L10 PtZn in P4/mmm was studied in DFT (PBEsol), where its unit-cell edge length a equals 2.836 angstrom, its length of lattice vector c equals 3.470 angstrom, its volumetric mass density equals 15.50 g cm⁻³ and its ⟨dNN⟩ equals 2.652 angstrom. In the lab, it shows a = 2.864, c = 3.51 Å (diffraction). Fe(Mo) in hexagonal MoWSe₄ in P6̄m2 (1-in-4 replacement) was studied in PBE+D3(BJ), where its unit-cell edge length a equals 3.280 angstrom, its length of lattice vector c equals 12.70 angstrom, its average nearest-neighbor distance at the 6-coordinate dopant site equals 2.457 angstrom and its relative variation of the volume per atom equals -0.243 %. Within DFT (PBE), CaMnSi in P4/nmm is found to have a unit-cell edge length a of 3.935 angstrom and a length of lattice vector c of 7.740 angstrom. When CaMnSi (P4/nmm) is measured, a = 4.172, c = 7.121 Å (powder, neutron diffraction at low temperature). C in R-3m (-2% biaxial strain in the (0001) plane) was studied in rev-vdW-DF2, where its unit-cell edge length a equals 2.416 angstrom, its length of lattice vector c equals 20.32 angstrom, its volumetric mass density equals 2.331 g cm⁻³, its ⟨dNN⟩ equals 1.395 angstrom, its shortest center-to-vertex distance in the C coordination polyhedron equals 1.395 angstrom and its d_max from C to its first coordination shell equals 1.395 angstrom. In experiments on unstrained C (hexagonal diamond (lonsdaleite, 2H), P63/mmc), the density is 3.52 g/cm³ (theoretical density from lattice constants). cubic SnAuLi₂ in F4̄3m (at p = 8 GPa) was studied in DFT (PBEsol), where its unit-cell edge length a equals 6.235 angstrom, its volumetric mass density equals 9.031 g cm⁻³, its ⟨dNN⟩ equals 2.700 angstrom, its shortest center-to-vertex distance in the Sn coordination polyhedron equals 2.700 angstrom, its d_max from Sn to its first coordination shell equals 2.700 angstrom and its volume strain εV equals -9.112 %. Experimentally, SnAuLi2 (F-43m) at ambient pressure has a = 6.438 Å (diffraction). Within DFT (PBEsol), NaCl-type LaS is found to have a unit-cell edge length a of 5.803 angstrom, a volumetric mass density of 5.810 g cm⁻³, a ⟨dNN⟩ of 2.902 angstrom and an average distance from La to its 6 nearest neighbors of 2.902 angstrom. Experiment gives LaS (Fm-3m) a = 5.852 Å (fcc) and a density of 5.75 g/cm³ (293 K). tetragonal CuCa₂O₂Cl₂ in I4/mmm was studied in DFT (PBEsol), where its unit-cell edge length a equals 3.827 angstrom, its length of lattice vector c equals 14.88 angstrom, its volumetric mass density equals 3.758 g cm⁻³, its ⟨dNN⟩ equals 2.304 angstrom and its shortest interatomic distance equals 1.913 angstrom. As measured, it has a = 3.868, c = 15.032 Å (single crystal, 293 K, single-crystal X-ray diffraction). rhombohedral Al₉Sr₅ in R3̄m (biaxial ε∥ = -1%, (0001) plane) was studied in DFT (PBE), where its unit-cell edge length a equals 5.807 angstrom, its length of lattice vector c equals 35.88 angstrom, its volumetric mass density equals 3.237 g cm⁻³, its ⟨dNN⟩ equals 2.978 angstrom, its shortest center-to-vertex distance in the Al coordination polyhedron equals 2.714 angstrom and its d_max from Al to its first coordination shell equals 3.429 angstrom. Experiment gives unstrained Al9Sr5 (R-3m) a = 5.881, c = 35.71 Å (diffraction). Within DFT (PBEsol), B2 CuY is found to have a unit-cell edge length a of 3.424 angstrom, a volumetric mass density of 6.304 g cm⁻³, a ⟨dNN⟩ of 2.966 angstrom and an average distance from Y to its 8 nearest neighbors of 2.966 angstrom. Experiment gives CuY (Pm-3m) a = 3.476 Å (CsCl type, 298 K). ZnTe in F-43m (at 2 GPa) was studied in DFT (PBEsol), where its unit-cell edge length a equals 5.997 angstrom, its volumetric mass density equals 5.945 g cm⁻³, its ⟨dNN⟩ equals 2.597 angstrom, its shortest center-to-vertex distance in the Zn coordination polyhedron equals 2.597 angstrom, its d_max from Zn to its first coordination shell equals 2.597 angstrom and its volume strain εV equals -3.518 %. As measured, ZnTe (zincblende, F-43m) at ambient pressure has a = 6.09 Å (300 K) and a density of 5.7 g/cm³. Within DFT (PBE), hexagonal Laves phase Cr₂Ta (biaxial ε∥ = +2.4%, (112̄0) plane) is found to have a unit-cell edge length a of 4.951 angstrom, a length of lattice vector c of 8.237 angstrom, a volumetric mass density of 11.09 g cm⁻³, a ⟨dNN⟩ of 2.547 angstrom, a shortest center-to-vertex distance in the Ta coordination polyhedron of 2.829 angstrom and a d_max from Ta to its first coordination shell of 3.120 angstrom. As measured, unstrained Cr2Ta (C14, P63/mmc) has a density of 11.2 g/cm³. As measured, unstrained Cr2Ta (MgZn2 type (C14), P63/mmc) has a = 4.932, c = 8.082 Å (quenched samples, X-ray diffraction). Within DFT (PBEsol), Tl in P63/mmc is found to have a unit-cell edge length a of 3.511 angstrom, a length of lattice vector c of 5.379 angstrom, a volumetric mass density of 11.82 g cm⁻³ and a ⟨dNN⟩ of 3.368 angstrom. In the lab, it shows a = 3.457, c = 5.525 Å (hcp, 291 K, 99.995% pure) and a density of 11.85 g/cm³ (hex). Within DFT (PBEsol), FeB-type TiSi in Pnma is found to have a unit-cell edge length a of 6.455 angstrom, a unit-cell parameter b of 3.621 angstrom, a length of lattice vector c of 4.963 angstrom, a volumetric mass density of 4.349 g cm⁻³ and a ⟨dNN⟩ of 2.467 angstrom. Experimentally, TiSi (Pnma) has a = 6.55, b = 3.64, c = 4.99 Å (published cell of synthetic TiSi, on the paper's own axes) and a density of 4.32 g/cm³ (X-ray). Within PBE+U, orthorhombic FeHgGe₂O₆ in C222 is found to have a unit-cell edge length a of 6.114 angstrom, a unit-cell parameter b of 10.68 angstrom and a length of lattice vector c of 5.326 angstrom. tetragonal HgMgS₂ in P4̄m2 (uniaxial strain ε = -2% along [001]) was studied in DFT (PBEsol), where its unit-cell edge length a equals 4.145 angstrom, its length of lattice vector c equals 5.538 angstrom, its volumetric mass density equals 5.043 g cm⁻³, its ⟨dNN⟩ equals 2.469 angstrom, its shortest center-to-vertex distance in the S coordination polyhedron equals 2.445 angstrom and its d_max from S to its first coordination shell equals 2.542 angstrom. Within DFT (PBEsol), delafossite AlCuO₂ in R3̄m (biaxial ε∥ = -2%, (0001) plane) is found to have a unit-cell edge length a of 2.794 angstrom, a length of lattice vector c of 17.04 angstrom, a volumetric mass density of 5.301 g cm⁻³, a ⟨dNN⟩ of 1.866 angstrom, a shortest center-to-vertex distance in the Al coordination polyhedron of 1.888 angstrom and a d_max from Al to its first coordination shell of 1.888 angstrom. Experimentally, unstrained AlCuO2 (delafossite, R-3m) has a = 2.86, c = 16.95 Å. Experimentally, unstrained AlCuO2 (rhombohedral, R-3m) has a density of 5.104 g/cm³ (X-ray). Si was studied in r2SCAN meta-GGA, where its unit-cell edge length a equals 5.440 angstrom, its volumetric mass density equals 2.318 g cm⁻³, its ⟨dNN⟩ equals 2.356 angstrom and its minimum Si–neighbor distance d_min equals 2.356 angstrom. In experiments on Si (Fd-3m), a = 5.428 Å and the density is 2.33 g/cm³ (diamond type). α-Mg3Bi2 in P-3m1 was studied in DFT (PBEsol), where its unit-cell edge length a equals 4.655 angstrom, its length of lattice vector c equals 7.333 angstrom, its volumetric mass density equals 5.924 g cm⁻³ and its ⟨dNN⟩ equals 2.956 angstrom. In the lab, it shows a = 4.675, c = 7.416 Å (α (low-temperature), La2O3 type) and a density of 5.945 g/cm³ (298 K). Within DFT (PBEsol), fcc Ca in Fm3̄m is found to have a unit-cell edge length a of 5.454 angstrom, a volumetric mass density of 1.641 g cm⁻³, a ⟨dNN⟩ of 3.857 angstrom, a shortest center-to-vertex distance in the Ca coordination polyhedron of 3.857 angstrom and a d_max from Ca to its first coordination shell of 3.857 angstrom. When Ca (Fm-3m) is measured, a = 5.56 Å (fcc, X-ray diffraction) and the density is 1.55 g/cm³ (α, 300 K). Within r2SCAN meta-GGA, glaserite-type K3NaSe2O8 in P-3m1 (-3% uniaxial strain along [1-100]) is found to have a unit-cell edge length a of 5.725 angstrom, a length of lattice vector c of 7.507 angstrom, a volumetric mass density of 3.256 g cm⁻³, a ⟨dNN⟩ of 1.909 angstrom, a shortest center-to-vertex distance in the Na coordination polyhedron of 2.288 angstrom and a d_max from Na to its first coordination shell of 2.367 angstrom. Measurements on unstrained K3NaSe2O8 (P-3m1) find a = 5.906, c = 7.552 Å (diffraction). GaAlP2 in P3m1 (+2% uniaxial strain along [0001]) was studied in DFT (PBEsol), where its unit-cell edge length a equals 3.833 angstrom, its length of lattice vector c equals 6.460 angstrom, its volumetric mass density equals 3.205 g cm⁻³, its ⟨dNN⟩ equals 2.364 angstrom, its shortest center-to-vertex distance in the Ga coordination polyhedron equals 2.365 angstrom and its d_max from Ga to its first coordination shell equals 2.391 angstrom. Within rev-vdW-DF2, P(Se) (next to 3 Mo) in hexagonal MoTaSe₄ in P6̄m2 (1-in-16 replacement) is found to have a unit-cell edge length a of 3.381 angstrom, a length of lattice vector c of 12.76 angstrom, an average nearest-neighbor distance at the 3-coordinate dopant site of 2.419 angstrom and a relative variation of the volume per atom of -1.121 %. Within DFT (PBEsol), trigonal C₅Si₇ in P3m1 is found to have a unit-cell edge length a of 3.124 angstrom and a length of lattice vector c of 16.57 angstrom. Within DFT (PBE), tetragonal InSc₂N₃ in I4/mmm (biaxial ε∥ = -1.5%, (001) plane) is found to have a unit-cell edge length a of 3.187 angstrom, a length of lattice vector c of 14.00 angstrom, a volumetric mass density of 5.761 g cm⁻³, a ⟨dNN⟩ of 2.239 angstrom, a shortest center-to-vertex distance in the In coordination polyhedron of 2.254 angstrom and a d_max from In to its first coordination shell of 2.409 angstrom. Within DFT (PBEsol), orthorhombic Al₆WNb in Cmmm is found to have a unit-cell edge length a of 5.379 angstrom, a unit-cell parameter b of 8.412 angstrom, a length of lattice vector c of 5.383 angstrom, a volumetric mass density of 5.981 g cm⁻³ and a ⟨dNN⟩ of 2.687 angstrom. Within DFT (PBEsol), tetragonal NbTaHf₂C₄ in P4/mmm is found to have a unit-cell edge length a of 3.199 angstrom, a length of lattice vector c of 9.019 angstrom, a volumetric mass density of 12.21 g cm⁻³ and a ⟨dNN⟩ of 2.243 angstrom. Within DFT (PBEsol), rock-salt TlCl in Fm-3m is found to have a unit-cell edge length a of 6.321 angstrom, a volumetric mass density of 6.308 g cm⁻³ and a ⟨dNN⟩ of 3.160 angstrom. Measurements on it find a density of 6.37 g/cm³ (NaCl structure). Measurements on TlCl (Fm-3m) find a = 6.3 Å (film). Within DFT (PBEsol), LuGaO3 in P3m1 (under -3.6% of biaxial strain in the (0001) plane (on the ordered crystal's own axes)) is found to have a unit-cell edge length a of 3.184 angstrom and a length of lattice vector c of 6.752 angstrom. Cd(Ga) (site 1 of 2) in trigonal AlGa₂Sc₃N₆ in P3m1 (1-in-6 replacement) was studied in DFT (PBE), where its unit-cell edge length a equals 3.384 angstrom, its length of lattice vector c equals 16.05 angstrom, its average nearest-neighbor distance at the 4-coordinate dopant site equals 2.276 angstrom and its relative variation of the volume per atom equals 1.907 %. α-GeTe in R3m (biaxial ε∥ = -2.4%, (0001) plane) was studied in r2SCAN meta-GGA, where its unit-cell edge length a equals 4.086 angstrom, its length of lattice vector c equals 11.37 angstrom, its volumetric mass density equals 6.066 g cm⁻³, its ⟨dNN⟩ equals 2.782 angstrom, its shortest center-to-vertex distance in the Te coordination polyhedron equals 2.782 angstrom and its d_max from Te to its first coordination shell equals 3.307 angstrom. Experimentally, unstrained GeTe (R3m) has a = 4.163 Å (powder X-ray diffraction) and a density of 6.2 g/cm³ (approximate). Within DFT (PBE), Au substituting for Ni in cubic perovskite KNiF3 in Pm-3m (1 in 6) is found to have a unit-cell edge length a of 4.120 angstrom, an average nearest-neighbor distance at the 6-coordinate dopant site of 2.299 angstrom and a relative variation of the volume per atom of 4.901 %. Within DFT (PBEsol), B6O in R-3m (-3% biaxial strain in the (0001) plane) is found to have a unit-cell edge length a of 5.209 angstrom, a length of lattice vector c of 12.36 angstrom, a volumetric mass density of 2.775 g cm⁻³, a ⟨dNN⟩ of 1.546 angstrom, a shortest center-to-vertex distance in the O coordination polyhedron of 1.448 angstrom and a d_max from O to its first coordination shell of 1.448 angstrom. When unstrained B6O (R-3m) is measured, a = 5.367, c = 12.325 Å and the density is 2.601 g/cm³.